Calculated properties

compound & space group & system & functional & remark & result & lab value \\
\hline
ZrNi2Si2 & I4/mmm & ε_biax = -0.75% in the (110) plane & r2SCAN & - & volume 13.4 Å³ per atom & unstrained ZrNi2Si2 (I4/mmm): volume = 13.61 Å³/atom (diffraction) \\
Ni8GeSi7 (0 1 0) surface & P-1 & Si termination above Ni, Ni, Si, Ni, Si and Ge & r2SCAN & - & E_vac − E_F 4.85 eV & - \\
P63/mmc Ti(0001) on P63/m Si3N4(10-10) & - & - & r2SCAN+rVV10 & - & minimum interfacial distance 2.16 Å; interfacial dipole energy -0.416 eV & - \\
Cu2ZnSnSe2S2 & Fmm2 & - & r2SCAN & - & density of states effective mass for electrons 0.073 m_0; effective density of states in the conduction band at 300 K 5e+17 per cm³; CB1–CB2 separation 1.71 eV; effective mass of a hole (m*_h) 0.56 m_0; m_h* (DOS) 1.0 m_0; hole effective density of states (Nv) at 300 K 2.5e+19 per cm³ & - \\
Cs2LiRhBr6 & P-3m1 & - & MN15-L & - & electron effective mass 1.19 m_0 & - \\
LiVP2Se6 & C2 & - & r2SCAN+rVV10 & - & exfoliation energy 16.9 meV Å⁻²; exfoliation energy 58 meV atom⁻¹; ionization potential of the 2D sheet 5.70 eV; electron affinity E_EA of the free-standing monolayer 5.25 eV; net magnetic moment of the monolayer 2 μB per formula unit & - \\
CrNiRu & P21/m & - & r2SCAN & - & maximum ρλ over the transport axes 20.7 ×10⁻¹⁶ Ω m² & - \\
Si0.75Ge0.25/Si(110) heterojunction with H incorporated interstitially at the interface & - & sheet concentration of 1.19×10¹⁴ atoms/cm² & HSE06 & the alloy is an ordered stand-in & interstitial energy in the silicon interior with respect to the main interface site 0.01 eV; E_rel of the interface interstitial vs. the main interface site 0.00 eV; relative energy of an interstitial in the bulk of Si0.75Ge0.25 (main interface site as zero) 0.01 eV & - \\
Fd-3m MgAl2O4(100) on Pm-3m BaSnO3(100) & - & - & r2SCAN+rVV10 with HSE06 band edges & - & hole barrier from MgAl2O4 into BaSnO3 0.127 eV; electron barrier from BaSnO3 into MgAl2O4 4.81 eV & - \\
Rb3NbSe3Te & R3m & - & LDA & - & electron effective mass 1.19 m_0 & - \\
WZ InAs & - & - & sX-LDA & doubtful: the gap is so narrow that the bands may be crossed or inverted & computed E_gap 0.11 eV & InAs (wurtzite, P63mc): band gap = 0.44 eV (nanostructure, 300 K, polarized photocurrent spectroscopy) \\
Cs2In2Bi2O & C2/m & - & r2SCAN+rVV10 & - & ΔE_hull 21 meV atom⁻¹; crystal binding energy relative to isolated atoms 2.92 eV per atom; mass density 6.44 g/cm³; formation energy with SOC -0.809 eV per atom & - \\